The element P has an electron affinity of 0.75 eV. Mn has no positive electron affinity: its atomic anion is unbound.